compound	space group	case	theory	remark	result	observed
(100)-oriented tetragonal YCu₄As₂ surface	P4₂/mnm	d_slab = 7.3 Å	DFT-r2SCAN	-	computed E_gap 0.00 eV	-
hexagonal Sb₂O₃	P6₃mc	at 12 GPa	DFT-r2SCAN	-	effective mass of electrons 0.34 mₑ	-
ScNbO4	C2/m	-	DFT-r2SCAN	-	maximum phonon wavenumber 997 1/cm; highest LO phonon frequency at Γ 997 1/cm; DOS-weighted average phonon frequency ωav 378 1/cm; TD derived from the average phonon frequency 726 K; widest gap in the phonon density of states 0 1/cm; zero-point energy 70.4 meV/atom	-
monoclinic CeY₃Rh₄P₄	C2	+1% biaxial strain parallel to (001)	DFT-r2SCAN	-	energy difference ΔE with respect to the unstrained lattice 2.360 meV/atom; average in-plane stress (σxx + σyy)/2 (tensile > 0) 2.066 GPa	-
monoclinic CaIn₆Te₁₀	C2	-	r²SCAN+rVV10	-	hull distance 6 meV/atom; E_coh 3.13 eV atom⁻¹; density 5.41 g/cm3; ΔHf (incl. SOC) -0.586 eV atom⁻¹	-
tetragonal BaPt₂Si₄	I4/mmm	-	DFT-r2SCAN	-	principal EFG component Vzz at the Ba site -2.67 ×10²¹ V/m²; (Vxx − Vyy)/Vzz at the Ba site 0.00; magnitude of the Ba quadrupole coupling constant 15.3 MHz; highest nuclear quadrupole resonance frequency of barium 7.63 MHz; principal EFG component Vzz at the Si site 1.33 ×10²¹ V/m²	-
hexagonal NbZn₁₅	P6̄m2	-	DFT-r2SCAN	-	ε2 at 0.5 eV excluding the intraband (Drude) term 125; ε2 at 0.75 eV excluding the intraband (Drude) term 77; ε2 at 1 eV excluding the intraband (Drude) term 49; ε2 at 1.25 eV excluding the intraband (Drude) term 47; ε2 at 1.5 eV excluding the intraband (Drude) term 39; ε2 at 2 eV excluding the intraband (Drude) term 33	-
LiSrGaN2	C2/m	-	DFT-r2SCAN	-	mean atomic volume 13.0 Å^3/atom	volume 13.00 Å³/atom (diffraction)
rhombohedral ordered CdS₀.₅Se₀.₅	R3m	-	DFT-HSE06	-	computed minimum direct band gap 1.652 eV	-
(110)-oriented tetragonal AgCu₂AsS₄ surface	I4̄2m	-	DFT-r2SCAN	may be polar	γ_surf 0.38 J/m²	-
monoclinic Co₃RuNi₄Si₄	Pm	-	DFT-PBEsol	-	E_mix (ref. CoNiSi and RuNiSi, both Pnma) 18.94 meV/atom; polycrystalline Poisson's ratio ν (Hill average) 0.332; longitudinal acoustic velocity (polycrystalline average) 6.563 km/s; polycrystalline transverse sound velocity 3.295 km/s; elastic-constant Debye temperature TD 497.0 K	-
tetragonal CuAuZn	I4mm	-	DFT-r2SCAN	elastically unstable	elastic constant C11 137 GPa; elastic constant C12 141 GPa; elastic constant C13 139 GPa; elastic constant C33 184 GPa; elastic constant C44 66.5 GPa; elastic constant C66 74.5 GPa	-
tetragonal Mg₃Co₄Ge₃	P4/mmm	-	DFT-r2SCAN	-	density 5.60 g/cm3; formation energy with respect to competing phases 198 meV/atom; E_coh 3.56 eV atom⁻¹; density of states at the Fermi energy 0.33 per eV per atom	-
orthorhombic Cu₂CdSiTe₂Se₂	Fmm2	conduction electrons	r²SCAN + SOC	The undoped crystal's own electrons and holes change the coefficient by 10 μV/K or more up to 10¹⁹ per cm³ at 900 K, and the second set's often at heavier doping and lower temperature too. Those values hang on the gap, and on giving electrons and holes the same relaxation time. r2SCAN usually makes a gap too narrow. HSE06 gives these bands a gap of 1.08 eV	thermopower at 600 K for a doping level of 1e+18 cm⁻³ -411 μV K⁻¹; thermopower at 600 K for a doping level of 1e+19 cm⁻³ -233 μV K⁻¹; thermopower at 600 K for a doping level of 1e+20 cm⁻³ -93 μV K⁻¹	-
Mg5Au4Zn2	C2/m	-	DFT-r2SCAN	-	ε2 at 3 eV excluding the intraband (Drude) term 9.2; ε2 at 5 eV excluding the intraband (Drude) term 2.9	-
SrTi(PO4)2	C2/c	electrons	r²SCAN + SOC	-	maximum power factor divided by relaxation time at 300 K 15 ×10¹⁰ W/(m K² s); maximum power factor divided by relaxation time at 600 K 17 ×10¹⁰ W/(m K² s); maximum power factor divided by relaxation time at 900 K 16 ×10¹⁰ W/(m K² s)	-